Calculations on NiRhZn2 in P4/mmm with r2SCAN yield a CIELAB lightness of 80, a redness (a*) of 0.00, a colour coordinate b* of 2 and a C* value in CIELAB color space of 2.
With HSE06+D3, we obtain for L12 NbRh3 a volume per atom of 13.7 A^3/atom. In experiments on it, the volume is 14.34 Å³/atom (diffraction).
Calculations on a neutral missing Se atom in Zn2TeSe in P-4m2 (Se-rich) with r2SCAN+rVV10 yield a ΔEf without atomic relaxation of 4.59 eV and a total magnetic moment change ΔM of 0.0 Bohr magnetons.
Calculations on a neutral In vacancy in In2O3 in Pbca (site 8c at 0.0 0.24 0.82, In-rich) with r2SCAN yield a formation energy E_f of 9.13 eV.
With r2SCAN, we obtain for Ac2Al2Ge in Cmcm a 4s-projected electron count per Ge site in the occupied bands of 1.3, an occupied Ge 4s band center relative to the Fermi level of -8.51 eV, a 4p-projected electron count per Ge site in the occupied bands of 2.9 and an occupied Ge 4p band center relative to the Fermi level of -2.36 eV.
With r2SCAN, we obtain for Sc3CrPd12 in P4/mmm an electric field gradient (EFG) Vzz at chromium nuclei of -0.55 ×10²¹ V/m², an EFG asymmetry parameter η at the Cr site of 0.00, a Cr NQCC (absolute value) of 2.00 MHz and a highest Cr NQR frequency of 0.999 MHz.
Calculations on Nb2VN3 in R32 (+0.8% uniaxial strain parallel to [1-100]) with optB88-vdW yield an average DOS within approximately ±0.2 eV of the Fermi level of 0.150 states/eV per atom.
With r2SCAN, we obtain for Ca2YCu2Al7 in R-3m an electronic density of states at the Fermi level N(EF) of 0.36 per eV per atom.
With HSE06, we obtain for Ta2FePtSn2 in I-42d a calculated minimum direct band gap of 1.57 eV, a bandgap calculated with spin–orbit coupling (SOC) of 1.33 eV and a calculated smallest direct gap including spin–orbit coupling (SOC) of 1.51 eV.
Calculations on Ca2Ag4Al3 in Cmce with r2SCAN yield a volume per atom of 20.1 A^3/atom.
Calculations on Au2ZrAl in Fm-3m with r2SCAN yield a 5d-projected local density of states at the Fermi level per eV per gold atom of 0.064, a 4d-projected local density of states at the Fermi level per eV per zirconium atom of 0.61 and a 3p-projected local density of states at the Fermi level per eV per aluminum atom of 0.23.
Calculations on KSr4(BO3)3 in Ama2 with r2SCAN yield a mean atoms-in-molecules (AIM) charge on K of 0.85 e, a mean atoms-in-molecules (AIM) charge on Sr of 1.63 e, a mean atoms-in-molecules (AIM) charge on B of 2.38 e and a mean atoms-in-molecules (AIM) charge on O of -1.61 e.